DFT results

| formula | space group | system | method | remark | result | experimental value |
|---|---|---|---|---|---|---|
| AlB2-type YB2 | P6/mmm | - | DFT (LDA) | - | cell volume per atom 12 A^3/atom | volume 12.12 Å³/atom (diffraction) |
| TiMoTe4 | Pmma | - | r²SCAN+rVV10 | - | density 6.97 g/cm³; E_hull (compound itself excluded from the hull) 112 meV per atom; crystal binding energy relative to isolated atoms 3.95 eV/atom; electronic DOS g(EF) 0.52 per eV per atom | - |
| GaAl2NP2 | P3m1 | - | PET-MAD-S 1.6 (machine-learned potential) | - | lowest ω_opt(Γ) (< 0 if imaginary) 92.85 1/cm | - |
| Li2ZnCl4 | I4/mmm | - | DFT-r2SCAN | - | density 2.79 g/cm³; E_hull (compound itself excluded from the hull) 52 meV per atom; crystal binding energy relative to isolated atoms 3.13 eV/atom | - |
| BiSbSe3 | R3m | - | PBE+D3(BJ) | - | cell volume per atom 27 A^3/atom | - |
| LaI | P63/mmc | - | r²SCAN+rVV10 | - | formation enthalpy -1.3 eV/atom | - |
| WMoGe | R3m | - | DFT-PBEsol | - | lowest ω_opt(Γ) (< 0 if imaginary) 90.00 1/cm; ab-plane electron-phonon resistivity at 300 K 52.84 μΩ-cm; c-axis ρe-ph at 300 K 80.69 μΩ-cm; electron-phonon coupling strength λ 0.841; electron MFP at 300 K 2.747 nm | - |
| antiperovskite ZnCNi3 | - | - | DFT-PBEsol | - | density 8.160 g/cm³; ⟨dNN⟩ 2.015 Å; a 3.722 Å; mean distance d_avg of the 12 nearest atoms from the Zn site 2.632 Å | - |
| B2 RuSi | - | compare: structure | BEEF-vdW against the same structure | - | BEEF-vdW energy relative to the lower-energy structure reported in its trial -1 meV per atom | - |
| Pb2AlNbO6 | P4/mmm | neutral oxygen monovacancy (V(O)) (next to 1 Al and 1 Nb), 30-atom cell, from the pure elements | DFT-PBE | - | energy of formation 5.0 eV | - |
| Mg5S2Se2Te | I-4m2 | - | PET-OMAD-S+D3(BJ) (machine-learned potential) | - | G_VRH 13.04 GPa; Young's modulus (Voigt–Reuss–Hill average) 35.99 GPa; elastic stiffness coefficient c11 74.00 GPa; elastic stiffness coefficient c12 35.44 GPa; elastic stiffness coefficient c13 45.76 GPa; elastic stiffness coefficient c33 52.92 GPa | - |
| B2 YZn | Pm-3m | +3% uniaxial strain along [001], other dimensions held | DFT-PBEsol | - | bulk resistivity × MFP, basal plane 12.18 10⁻¹⁶ Ω m²; ρλ figure of merit for c-axis transport 9.667 10⁻¹⁶ Ω m²; strain energy Es 5.251 meV per atom; uniaxial normal stress (compression negative) 2.584 GPa | - |
| Rh2CuAl | Pmm2 | - | DFT-r2SCAN | - | Voigt-Reuss-Hill Poisson ratio ν_VRH 0.320; longitudinal sound speed in the polycrystalline material 5.908 km s⁻¹; transverse sound velocity vt of the polycrystalline aggregate 3.043 km s⁻¹; ΘD (elastic) 428.9 K | - |
| SnSi5C6 | P3m1 | +2% uniaxial strain along [0001], other dimensions held | HSE06@PBE | - | calculated minimum direct energy gap 3.143 eV | - |
| CsCl-type MgAg | - | +1.5% biaxial strain in the (001) plane | PBE+D3(BJ) | doubtful: the k-mesh, or the interpolation on it, may be too coarse | lowest ω_opt(Γ) (< 0 if imaginary) 210.9 1/cm | - |
| Sr2MoWO8 | I-4 | - | DFT (LDA) | doubtful | hole eff. mass (directional harmonic avg.) 2.259 m_0 | - |
| Rb4BaAs2 | Pnma | - | a learned potential, which relaxed it where DFT didn't | - | equilibrium volume predicted by a machine-learned interatomic potential 43.29 A^3/atom; formation energy after relaxation with a machine-learned potential only -0.557 eV/atom; energy above hull after MLIP-only relaxation 38 meV per atom | - |
| Na8HfMo6O24 | P21/c | - | DFT-r2SCAN | without LO-TO splitting | highest phonon wavenumber at q = 0 (without LO–TO splitting) 962 1/cm | - |
| MgAuIn | F-43m | compare: mixture | LDA against the same mixture | - | LDA decomposition energy (compound minus competing-phase mixture) -23 meV per atom | - |
| WSe2 | P-6m2 | - | DFT-HSE06 | - | calculated band gap Eg 1.9 eV | WSe2 (P-6m2): optical gap 1.74 eV (film, 1 layer, 12 K, micro-photoluminescence) |
| RbY(SeO3)Cl2 | P-1 | - | DFT-r2SCAN | - | density 3.19 g/cm³; E_hull (compound itself excluded from the hull) -1 meV per atom; crystal binding energy relative to isolated atoms 4.54 eV/atom | - |
| Fe2AlB2 | P4/mbm | transition: Curie | PBE linear response, Monte Carlo | - | TC (linear response) 482 K | Fe2AlB2 (Cmmm): Curie temperature 280 K (from an Arrott plot, on a polycrystal) |
| tetragonal BaTiO3 | P4mm | -4.5% uniaxial strain along [001] | DFT-PBEsol | doubtful | hole eff. mass (directional harmonic avg.) 1.136 m_0 | - |
| LaRh3Be2 | P6/mmm | - | DFT-r2SCAN | - | density 8.79 g/cm³; E_hull (compound itself excluded from the hull) -18 meV per atom; crystal binding energy relative to isolated atoms 5.34 eV/atom; electronic DOS g(EF) 0.42 per eV per atom | - |